Calculations on CaF₂ (Fm3̄m) (pressurized to 2 GPa) with GGA-PBEsol yield an electron effective mass m* of 0.57 m_e.
With RPBE, we obtain for ZnGeN₂ (R3̄m) (-2.4% (0001) biaxial strain) a volume per atom of 9.8 Å^3/atom. In the lab, unstrained ZnGeN2 (Pna21) shows a volume of 11.40 Å³/atom (diffraction).
With r2SCAN+D4, we obtain for α-GeS an interlayer sliding barrier of 7.49 meV/Å².
With PBE+D3(BJ)+SOC, we obtain for cubic SrF₂ (Fm3̄m) (-2% (110) biaxial strain) a minimum optical phonon frequency ω_min at the Γ point (imaginary modes negative) of 234.1 cm-1.
Calculations on Pb₃HfZr₂O₉ (Cmmm) with PBE0@PBE yield a calculated min. direct gap of 4.199 eV.
Calculations on K₂LiTlF₆ (Fm3̄m) with r2SCAN, of the electrons alone, at long wavelengths yield a refractive index of 1.499 and a birefringence of 0.000.
Calculations on Al₃Si₃O₃N₅ (P6̄) with r²SCAN yield a crystal density of 3.04 g/cm³, a formation energy ΔEcp relative to the most competing phases of 126 meV atom⁻¹ and a cohesive energy of the solid of 6.02 eV/atom. Experimentally, Al3Si3O3N5 (β, P63/m) has a density of 3.07 g/cm³ (calculated from lattice parameters).
With r²SCAN, we obtain for CaGd₂H₆ (I4/mmm) a crystal density of 5.31 g/cm³, a formation energy ΔEcp relative to the most competing phases of 17 meV atom⁻¹, a cohesive energy of the solid of 3.38 eV/atom and an electronic density of states at the Fermi level N(EF) of 0.21 per eV per atom.
With r²SCAN, we obtain for Zr₂Os₅IrB (I4mm) a magnetic moment of 0.00 μB per atom.
With HSE06, of the electrons alone, at long wavelengths, we obtain for NaBiTi2O6 (R3) a birefringence of 0.205 and a refractive index of 2.308. As measured, Na0.5Bi0.5TiO3 (alloy, R3c) has a refractive index of 2.346 (film, at 2066 nm, ellipsometry).
With r2SCAN+rVV10, we obtain for ordered Cs₀.₅Li₀.₅Cl (C2/c) an occupied Cs p-band center of -5.92 eV and an E_min(Cl p band) − E_max(Cs p band) of 4.24 eV.
Calculations on NiB₄ (Pnnm) with r²SCAN yield a shear modulus G of 105 GPa and a Young modulus of 277 GPa.
With LDA, we obtain for rock-salt TaC (Fm3̄m) a volume per atom of 10.7 Å^3/atom. When it is measured, the volume is 11.04 Å³/atom (diffraction).
Calculations on NiPd (P3̄m1) (uniaxially strained by -2.25% along [11̄00]) with MEAM (force field) yield an E(ε) − E(0) of 4.383 meV atom⁻¹ and a σ (uniaxial, tension positive) of -4.768 GPa.
With r²SCAN, we obtain for La3Cr5PbO14 (P321) a max. atomic spin moment ms of 2.840 Bohr magnetons.
Calculations on cubic Li₃Sb (uniaxially strained by +1.6% along [110]) with GW (G0W0 from PBEsol) yield a calculated bandgap of 1.18 eV. When unstrained Li3Sb (β, Fm-3m) is measured, the band gap is 1.25 eV.